First-principles data

r²SCAN predicts that CaLaNi2In4 (space group Amm2) has an interband imaginary permittivity ε″ at 0.5 eV of 70, an interband imaginary permittivity ε″ at 0.75 eV of 42, an interband imaginary permittivity ε″ at 1 eV of 26, an interband imaginary permittivity ε″ at 1.25 eV of 22, an interband imaginary permittivity ε″ at 1.5 eV of 23 and an interband imaginary permittivity ε″ at 2 eV of 21.
r²SCAN predicts that Y2RuPt (space group P4/mmm) has a Drude plasma energy ħΩ_p of 4.83 eV, an RMS Fermi velocity of 7.22 ×10⁵ m/s, a ρλ of 15.8 ×10⁻¹⁶ Ω m², a smallest principal plasma frequency of 4.55 eV, a max. plasma freq. of 5.36 eV and a resistivity–mean free path product along the best axis of 14.2 ×10⁻¹⁶ Ω m².
r2SCAN+U gives manganous carbonate (space group Pnma) a volume of 10.6 Å^3/atom. Measurements on MnCO3 (R-3c) find a volume of 10.29 Å³/atom (295 K, diffraction).
r²SCAN predicts that Ca2AlSi2 (space group P4/mbm) has a Drude plasma energy ħΩ_p of 3.54 eV, an RMS Fermi velocity of 5.02 ×10⁵ m/s, a ρλ of 21.8 ×10⁻¹⁶ Ω m², a smallest principal plasma frequency of 3.13 eV, a max. plasma freq. of 3.73 eV and a resistivity–mean free path product along the best axis of 21.3 ×10⁻¹⁶ Ω m².
r²SCAN predicts that a neutral Ag vacancy in YAgSn (space group P63mc) (Ag-rich) has a formation energy of the unrelaxed defect of 1.04 eV and a change in total magnetic moment of 0.0 μB.
vdW-DF-cx gives rock-salt YbSe (space group Fm-3m) a bulk modulus K of 59 GPa. When it is measured, the bulk modulus is 61 GPa.
r²SCAN predicts that cupric tungstate (space group P-1) (300 K) has a median v_g of heat-carrying phonons along the direction of lowest κ of 1.5 km s⁻¹ and a median phonon lifetime (heat-carrying modes, minimum-κ direction) of 9.6 ps.
r2SCAN+U gives Ni5(PO4)4 (space group P-1) a second-order elastic constant C45 of 14.2 GPa, a second-order elastic constant C46 of -10.3 GPa and a second-order elastic constant C56 of 5.5 GPa.
r²SCAN gives SrSnNbN3 (space group P-3m1) a crystallographic density D_x of 5.70 g/cc, an E_hull (compound itself excluded from the hull) of 164 meV/atom, an E_coh per atom of 5.03 eV per atom and a density of states at the Fermi level of 0.27 per eV per atom.
r2SCAN with HSE06 band edges gives Ti vacancy in half-Heusler TiPtGe (space group F-43m) (in the growth that favours it most) a charge-state +1 formation energy (E_F at the VB maximum) of 2.27 eV, a charge-state 0 formation energy (E_F at the VB maximum) of 2.69 eV, a charge-state -1 formation energy (E_F at the VB maximum) of 3.19 eV, a charge-state -2 formation energy (E_F at the VB maximum) of 3.78 eV, a charge-state -3 formation energy (E_F at the VB maximum) of 4.51 eV and a charge-state -4 formation energy (E_F at the VB maximum) of 5.33 eV.
r²SCAN gives In2RhS4 (space group Imma) (remark: metallic, and in good metals electrons carry most of the heat) a ratio of bulk to shear moduli (K/G) of 2.92, a longitudinal elastic wave velocity (v_l) of 4.64 km s⁻¹, a S-wave velocity V_S of 2.25 km s⁻¹, a mean acoustic wave velocity of 2.53 km s⁻¹, a Debye temp. of 271 K and a minimum lattice contribution to the thermal conductivity of 0.66 W m-1 K-1.
r2SCAN+rVV10 with HSE06 band edges gives a lanthanum-on-potassium antisite (La_K) in potassium lanthanum sulfide (space group R-3m) (remark: further charges may be stable) a number of unpaired electrons per defect of charge +2 of 0.00 and a number of unpaired electrons per defect of charge +1 of 1.
r²SCAN gives Dy(SeO3)Cl (space group Pnma) a m_e* along b of 1.7 m₀, a conduction-band effective mass along c of 9.9 m₀ and an electron effective mass along a of 10 m₀.
r2SCAN+rVV10 gives amorphous Ga37Mg29In28Sn6 oxide (remark: a learned potential made the glass) a harmonic specific heat at 500 K of 0.564 J g⁻¹ K⁻¹ and a harmonic specific heat at 600 K of 0.583 J g⁻¹ K⁻¹.
r²SCAN gives CrNiF6 (space group R-3) (biaxial ε_∥ = -2%, (0001) plane) a volume of 11.1 Å^3/atom.
Boltzmann equation in PET-OMat, on a structure that the potential relaxed and DFT didn't gives PbCu2O2 (space group C2/c) (temperature: 300) a wave-like tunneling fraction of κ_L at 300 K from the Boltzmann transport equation with a machine learning potential of 6.59 %, a MLIP-BTE ratio of four-phonon to total scattering for heat-conducting modes at T = 300 K of 21.5 %, a κ-weighted median phonon MFP (MLIP, BTE, 300 K) of 17.7 nm, a lattice contribution to the a-axis thermal conductivity at 300 K (MLFF + BTE) of 2.15 W m-1 K-1, a phononic thermal conductivity κ_ph parallel to the crystallographic b axis at 300 K from the BTE with a machine learning potential (MLP) of 2.18 W m-1 K-1 and a lattice thermal conductivity along the c axis at 300 K (BTE, MLIP) of 2.22 W m-1 K-1.
r²SCAN gives SrAg4Ga2 (space group Cmmm) an average atomic basin volume of strontium from Bader analysis of 19.6 Å^3, an average atomic basin volume of silver from Bader analysis of 21.0 Å^3 and an average atomic basin volume of gallium from Bader analysis of 20.2 Å^3.
phonons alone in PBEsol, at 300 K predicts that Ba3Pt7B2 (space group R-3m) has an electron MFP at 300 K of 12.9 nm.
r²SCAN gives a (10-1)-oriented Pt3Si surface (space group C2/m) a specific surface energy of 1.58 J m-2.
r2SCAN+rVV10 gives hafnium zirconium oxide glass (Hf0.86Zr0.14O2) (remark: a learned potential made the glass) a dens. of 9.001 g/cc, a Young modulus of 151.532 GPa, an average cation coordination number of 6.505, a mean nearest-neighbour bond distance of 2.110 Å and a per-atom formation energy of -3.725 eV per atom.
r2SCAN+U predicts that MnHfO3 (space group R-3) has a specific isochoric heat capacity c_v at T = 298 K of 0.353 J g⁻¹ K⁻¹.
r²SCAN predicts that the (100) surface of Cu2SiTe3 (space group Cc) (remark: may be polar) has a specific surface energy of 0.40 J m-2.
r²SCAN predicts that Mg2HfZn6 (space group Immm) has a calculated electronic band gap E_g with SOC included of 0.00 eV.
HSE06 predicts that gadolinium oxide chloride (space group P4/nmm) (uniaxial [001] strain of +1.5%) has a calculated bandgap energy of 5.98 eV.
r2SCAN+rVV10 predicts that the orthorhombic V2B3(010)/tetragonal LaCuOSe(100) interface (remark: this method failed a lab check: work of separation) has an ideal work of separation of 1.95 J m-2.
PET-OMat-S (machine-learned potential) gives VNi5 (space group C2/m) a volume of 11.0 Å^3/atom.
r²SCAN gives Ni2AuAl (space group P4/mmm) (constrained to the Ni2AuGa lattice) an average nearest-neighbor distance of 2.609 Å and a mean distance d_avg of the 12 nearest atoms from the Al site of 2.636 Å.
r2SCAN + spin-orbit coupling predicts that BaF4 (space group P2_1/m) has a spin-orbit-induced spin splitting in the valence band of 0.00 meV, a valence-band spin-splitting strength α_v of 0.00 eV Å, a spin-orbit-induced spin splitting in the conduction band of 0.00 meV and a spin-splitting parameter α of the conduction band of 0.00 eV Å.
HSE06 gives Hf2SnSe4Te2 (space group P3m1) (remark: doubtful: it includes the strain energy of another functional's geometry) a formation energy from the elements of -0.97 eV per atom.
GW (G0W0@HSE06) gives aluminium nitride (space group F-43m) (uniaxial [111] strain of +1.5%) a calculated direct band gap of 6.321 eV. Experimentally, AlN (F-43m) has a smallest direct gap of 5.93 eV (film, spectroscopic ellipsometry).
r²SCAN predicts that LuY15O24 (space group C2) (600 K) has a phonon frequency below which 50% of the heat is carried for a grain size of 100 nm of 69 cm-1 and a phonon frequency below which 90% of the heat is carried for a grain size of 100 nm of 172 cm-1.
HSE06 gives Cs2AgBr7 (space group I4/mmm) a calculated bandgap energy of 0.47 eV.